Ca3Ga4O9 [Cmm2], 600 K; r²SCAN; lattice thermal conductivity 1.5 W/(m K); lattice thermal conductivity without isotope scattering 1.5 W/(m K); polycrystalline lattice thermal conductivity (100 nm grain size) 1.4 W/(m K); lattice thermal diffusivity (D_lat) 0.51 mm²/s; C_V per unit volume 2.89 MJ/(m³ K); heat-capacity-weighted mean anharmonic linewidth relative to frequency (%) 6.9
Nb2PtSe2S4 [C2/m], 300 K; r²SCAN+rVV10 (remark: metallic, and in good metals electrons carry most of the heat; the lattice part leaves out scattering by electrons, so may be too high); κ_lat (a axis) 2.8 W/(m K); lattice thermal conductivity along the b axis 27 W/(m K); κ_L,c 11 W/(m K)
Ca2ZnHfS5 [Cmc2_1], 300 K; r²SCAN; lattice thermal conductivity 1.5 W/(m K); lattice thermal conductivity without isotope scattering 1.5 W/(m K); polycrystalline lattice thermal conductivity (100 nm grain size) 1.2 W/(m K); lattice thermal diffusivity (D_lat) 0.84 mm²/s; C_V per unit volume 1.78 MJ/(m³ K); heat-capacity-weighted mean anharmonic linewidth relative to frequency (%) 3.7
rhombohedral lanthanum oxyfluoride, 300 K; r²SCAN; κ_lat (a axis) 8.2 W/(m K); lattice thermal conductivity along the b axis 8.2 W/(m K); κ_L,c 5.0 W/(m K)
Ac2GeCl2 [P-3m1], at 600 K; r²SCAN+rVV10; κ_lat (a axis) 1.5 W/(m K); lattice thermal conductivity along the b axis 1.5 W/(m K); κ_L,c 0.97 W/(m K)
Ba3SrSn2 [Ibam], 300 K; r²SCAN; lattice thermal conductivity 0.70 W/(m K); lattice thermal conductivity without isotope scattering 0.70 W/(m K); polycrystalline lattice thermal conductivity (100 nm grain size) 0.57 W/(m K); lattice thermal diffusivity (D_lat) 0.76 mm²/s; C_V per unit volume 0.92 MJ/(m³ K); heat-capacity-weighted mean anharmonic linewidth relative to frequency (%) 3.9
Mg2Ga2Se5 [P-3m1], 300 K; r²SCAN+rVV10; lattice thermal conductivity 5.3 W/(m K); lattice thermal conductivity without isotope scattering 5.4 W/(m K); polycrystalline lattice thermal conductivity (100 nm grain size) 3.5 W/(m K); lattice thermal diffusivity (D_lat) 3.2 mm²/s; C_V per unit volume 1.68 MJ/(m³ K); heat-capacity-weighted mean anharmonic linewidth relative to frequency (%) 2.1
orthorhombic beryllium silicon nitride [Pna2_1], 300 K; r²SCAN; lattice thermal conductivity 140 W/(m K); lattice thermal conductivity without isotope scattering 150 W/(m K); polycrystalline lattice thermal conductivity (100 nm grain size) 55 W/(m K); lattice thermal diffusivity (D_lat) 57 mm²/s; C_V per unit volume 2.52 MJ/(m³ K); heat-capacity-weighted mean anharmonic linewidth relative to frequency (%) 0.16
SrRuOsO6 [P312], 600 K; r²SCAN; lattice thermal conductivity 2.7 W/(m K); lattice thermal conductivity without isotope scattering 2.7 W/(m K); polycrystalline lattice thermal conductivity (100 nm grain size) 2.2 W/(m K); lattice thermal diffusivity (D_lat) 0.96 mm²/s; C_V per unit volume 2.77 MJ/(m³ K); heat-capacity-weighted mean anharmonic linewidth relative to frequency (%) 3.1
scandium(III) selenide [Fddd], 300 K; r²SCAN; lattice thermal conductivity 4.0 W/(m K); lattice thermal conductivity without isotope scattering 4.1 W/(m K); polycrystalline lattice thermal conductivity (100 nm grain size) 2.4 W/(m K); lattice thermal diffusivity (D_lat) 2.5 mm²/s; C_V per unit volume 1.61 MJ/(m³ K); heat-capacity-weighted mean anharmonic linewidth relative to frequency (%) 1.4
PtCrSbO6 [P4_2nm], 300 K; r²SCAN+U; κ_lat (a axis) 31 W/(m K); lattice thermal conductivity along the b axis 31 W/(m K); κ_L,c 43 W/(m K)
Ni2MnSnO6 [R3], 300 K; r²SCAN+U; lattice thermal conductivity 17 W/(m K); lattice thermal conductivity without isotope scattering 17 W/(m K); polycrystalline lattice thermal conductivity (100 nm grain size) 7.8 W/(m K); lattice thermal diffusivity (D_lat) 5.6 mm²/s; C_V per unit volume 3.05 MJ/(m³ K); heat-capacity-weighted mean anharmonic linewidth relative to frequency (%) 1.1
FeTaTe3 [P21/m], at 600 K; r²SCAN+rVV10; κ_lat (a axis) 0.79 W/(m K); lattice thermal conductivity along the b axis 3.6 W/(m K); κ_L,c 2.3 W/(m K)
Ba4Mn3O10 [Cmce], 600 K; r²SCAN+U; κ_lat (a axis) 2.1 W/(m K); lattice thermal conductivity along the b axis 1.3 W/(m K); κ_L,c 1.8 W/(m K)
Ni3TeO6 [R3], at 600 K; r²SCAN+U; κ_lat (a axis) 5.9 W/(m K); lattice thermal conductivity along the b axis 5.9 W/(m K); κ_L,c 5.8 W/(m K)
CuAs2O6 [C2/m], 300 K; r²SCAN; κ_lat (a axis) 19 W/(m K); lattice thermal conductivity along the b axis 18 W/(m K); κ_L,c 9.0 W/(m K)
potassium aurate [Pmmm], 600 K; r²SCAN; lattice thermal conductivity 4.9 W/(m K); lattice thermal conductivity without isotope scattering 4.9 W/(m K); polycrystalline lattice thermal conductivity (100 nm grain size) 4.4 W/(m K); lattice thermal diffusivity (D_lat) 2.0 mm²/s; C_V per unit volume 2.47 MJ/(m³ K); heat-capacity-weighted mean anharmonic linewidth relative to frequency (%) 5.2
Cu2Cr3HfS8 [Pmna], 600 K; r²SCAN (remark: metallic, and in good metals electrons carry most of the heat; the lattice part leaves out scattering by electrons, so may be too high); lattice thermal conductivity 3.7 W/(m K); lattice thermal conductivity without isotope scattering 3.7 W/(m K); polycrystalline lattice thermal conductivity (100 nm grain size) 1.9 W/(m K); lattice thermal diffusivity (D_lat) 1.6 mm²/s; C_V per unit volume 2.26 MJ/(m³ K); heat-capacity-weighted mean anharmonic linewidth relative to frequency (%) 2.9
FeTiSbO6 [P4_2nm], 300 K; r²SCAN+U; κ_lat (a axis) 14 W/(m K); lattice thermal conductivity along the b axis 14 W/(m K); κ_L,c 15 W/(m K)
In4SnSe8 [R3m], 300 K; r²SCAN+rVV10; κ_lat (a axis) 1.6 W/(m K); lattice thermal conductivity along the b axis 1.6 W/(m K); κ_L,c 1.8 W/(m K)
SrInAlTe4 [P4/nbm], 600 K; r²SCAN+rVV10; lattice thermal conductivity 0.89 W/(m K); lattice thermal conductivity without isotope scattering 0.90 W/(m K); polycrystalline lattice thermal conductivity (100 nm grain size) 0.71 W/(m K); lattice thermal diffusivity (D_lat) 0.76 mm²/s; C_V per unit volume 1.18 MJ/(m³ K); heat-capacity-weighted mean anharmonic linewidth relative to frequency (%) 3.6
Cu2ZnSiTe2S2 [C2], 300 K; r²SCAN; κ_lat (a axis) 6.0 W/(m K); lattice thermal conductivity along the b axis 5.8 W/(m K); κ_L,c 6.0 W/(m K)
DyTaO4 [C2/c], at 300 K; r²SCAN; κ_lat (a axis) 6.8 W/(m K); lattice thermal conductivity along the b axis 4.4 W/(m K); κ_L,c 6.6 W/(m K)
CdZnTe2 [R3m], 300 K; r²SCAN+rVV10; κ_lat (a axis) 5.3 W/(m K); lattice thermal conductivity along the b axis 5.3 W/(m K); κ_L,c 4.9 W/(m K) [lab value: Cd0.5Zn0.5Te (alloy, F-43m): thermal conductivity = 2.473 W/(m K) (295 K, photopyroelectric diffusivity and effusivity)]